Li2UMo2O10 [P-1, No. 2], hole carriers | r2SCAN+SOC (remark: The holes are so heavy that they may hop rather than move in bands, which the calculation assumes) | highest power factor over relaxation time (300 K): 3.7 ×10¹⁰ W/(m K² s) | highest power factor over relaxation time (600 K): 2.4 ×10¹⁰ W/(m K² s) | highest power factor over relaxation time (900 K): 1.8 ×10¹⁰ W/(m K² s)
TiVSi2 [Pmn2_1, No. 31] | DFT (PBEsol) | lowest optical phonon at the zone centre (negative if imaginary): 181.2 cm⁻¹
Mg2RhSi [P6_3/mmc, No. 194] | DFT (r2SCAN) | field gradient Vzz (Mg): -0.05 ×10²¹ V/m² | field gradient's asymmetry (Mg): 0.00 | quadrupole coupling size (Mg): 0.264 MHz | highest NQR line (Mg): 0.079 MHz | field gradient Vzz (Rh): -0.69 ×10²¹ V/m² | field gradient's asymmetry (Rh): 0.00
K2PbCoCl6 [P-1, No. 2] | r2SCAN+U+rVV10 | nearest neighbours (Co–Cl): 2.44 Å | nearest neighbours (Pb–Cl): 2.84 Å | nearest neighbours (K–Cl): 3.10 Å
C6H6Br3N [P2_1/m, No. 11] | r2SCAN+rVV10 | vibrational free energy (50 K): 188 meV/atom | vibrational free energy (100 K): 186 meV/atom | vibrational free energy (200 K): 176 meV/atom | vibrational free energy (298 K): 163 meV/atom | vibrational free energy (600 K): 99 meV/atom | vibrational free energy (1000 K): -25 meV/atom
D8m W5Si3(110) on top of tetragonal AgInSe2(110) | r2SCAN+rVV10 | shortest distance across: 2.48 Å | interface dipole: -0.02 eV
C10H14Cu2I2N4Se2 [P2_1/c, No. 14] | hybrid DFT (HSE06) | theoretical least direct gap: 3.56 eV | theoretical band gap with spin-orbit coupling: 3.46 eV | theoretical least direct gap with spin-orbit coupling: 3.48 eV
Zr2Sn2S7Se [Pm, No. 6], two-dimensional (2D) nanosheet, 1-layer | r2SCAN+rVV10 | cleavage energy: 0.3 J/m2
CaIr2P2 [P3_221, No. 154], start: r²SCAN | G0W0 from r2SCAN | least direct gap by G0W0 from r2SCAN: 0.57 eV | excess of the least direct gap over the band gap by G0W0 from r2SCAN: 0.00 eV
3R-CuAlO2 | B3LYP | theoretical least direct gap: 4.50 eV
La8NiRh5 [I-4] | DFT (r2SCAN) | elastic constant (C16): -0.1 GPa
ScGa7N8 [Cm, No. 8], conduction electrons | HSE06+SOC | Seebeck coefficient at 900 K (doping 1e+18 per cm³): -444 μV/K | Seebeck coefficient at 900 K (doping 1e+19 per cm³): -251 μV/K | Seebeck coefficient at 900 K (doping 1e+20 per cm³): -94 μV/K
InGaSn2 [P4/mmm, No. 123] | DFT (r2SCAN) | theoretical band gap with spin-orbit coupling: 0.00 eV
Ca2IrO4 [Pbca] | DFT (r2SCAN) | net moment: 0.0 μB/atom
Ni | PET-OMat-S (machine-learned potential) | longitudinal speed of sound in a polycrystal: 6.045 km/s | transverse speed of sound in a polycrystal: 3.207 km/s | elastic Debye temperature: 483.2 K; vs observed: longitudinal speed of sound 5.6 km/s (approximate), transverse speed of sound 3 km/s (polycrystal, 295 K), Debye temperature 375 K (fcc)
RbNaMgCl4 [I4mm] | DFT (r2SCAN) | energy of formation: -2.1 eV/atom